DFT results

Q: What does r²SCAN+rVV10 give for BiGeTe3 (space group R3m)?
A: The volume is 31 A^3/atom.

Q: What does BLYP give for YRh2NiB (space group P4/mmm)?
A: The volume is 15 A^3/atom.

Task: estimate the PBEsol result for Cd8S3O2SeTe2 (space group Pmm2).
Answer: volume 25 A^3/atom

Task: estimate the PET-OMAD-S+D3(BJ) (machine-learned potential) result for 1T-HfSe2 (space group P-3m1).
Answer: volume 23 A^3/atom

Q: What does r²SCAN+rVV10 give for C5H8F4N2O (space group C2/c)?
A: The volume is 8 A^3/atom.
Measurements on it find a volume of 9.04 Å³/atom (93 K, diffraction).

Q: What does r²SCAN give for Ni2In2SnSb (space group P-4m2)?
A: The volume is 20 A^3/atom.

Task: estimate the r²SCAN result for TbNiC2 (space group Amm2).
Answer: volume 12 A^3/atom

Q: What does LDA give for MoCu2Ni (space group P4/mmm)?
A: The volume is 12 A^3/atom.

Task: estimate the EAM (force field) result for Co5Cu3 (space group R-3m).
Answer: volume 11 A^3/atom

Task: estimate the r²SCAN+rVV10 result for Ba2AuBi5 (space group I4mm).
Answer: volume 34 A^3/atom

Q: What does optB88-vdW give for Mg2Ta2O7 (space group C2/m)?
A: The volume is 14 A^3/atom.

Q: What does r²SCAN+U give for FeOF (space group P6_3/mmc)?
A: The volume is 12 A^3/atom.

Task: estimate the r²SCAN result for Nb2MoO6 (space group Pbcn).
Answer: volume 11 A^3/atom

Task: estimate the r²SCAN result for KAl5S8 (space group C2/m).
Answer: volume 19 A^3/atom

Task: estimate the MACE-MPA-0+D3(BJ) (machine-learned potential) result for Sc6UO12 (space group R-3).
Answer: volume 12 A^3/atom

Q: What does r²SCAN+rVV10 give for Na5Bi4S9 (space group I4/mmm)?
A: The volume is 23 A^3/atom.

Task: estimate the mBEEF result for HfTeH2 (space group R3m).
Answer: volume 13 A^3/atom

Q: What does r²SCAN give for LaHgSn2 (space group P4/mmm)?
A: The volume is 27 A^3/atom.

Q: What does r²SCAN give for Ca2Al2In (space group Immm)?
A: The volume is 26 A^3/atom.

Q: What does rVV10 give for ZrNbSe3Te (space group Pm) (-1.5% equibiaxial strain in (001))?
A: The volume is 25 A^3/atom.

Q: What does r²SCAN+rVV10 give for CBi (space group Fmmm)?
A: The volume is 25 A^3/atom.

Task: estimate the r²SCAN result for Zr2IrPt (space group Amm2).
Answer: volume 19 A^3/atom

Task: estimate the r²SCAN result for YFeRuSi2 (space group I-4m2).
Answer: volume 16 A^3/atom

Q: What does r²SCAN give for Zr5GaBi (space group P-6) (no spin)?
A: The volume is 22 A^3/atom.

Task: estimate the HSE06 result for Mg2SnSiN4 (space group I-42m) (at 1.5 GPa).
Answer: volume 12 A^3/atom

Task: estimate the r²SCAN result for AuZn7 (space group Fm-3m).
Answer: volume 15 A^3/atom

Task: estimate the GFN1-xTB (tight binding) result for Ti5NbC3N3 (space group P3m1).
Answer: volume 9 A^3/atom

Task: estimate the r²SCAN+D3(BJ) result for SnPt2S2Se4 (space group P3m1).
Answer: volume 22 A^3/atom

Task: estimate the r²SCAN result for Hf2ZrAuN (space group P4/mmm).
Answer: volume 17 A^3/atom

Q: What does PBEsol give for HfTi2Sn (space group Pmmm)?
A: The volume is 19 A^3/atom.

Task: estimate the r²SCAN result for VFe3Si4 (space group R3).
Answer: volume 12 A^3/atom

Task: estimate the r²SCAN+U result for CeFe2GeO6 (space group C2/m).
Answer: volume 12 A^3/atom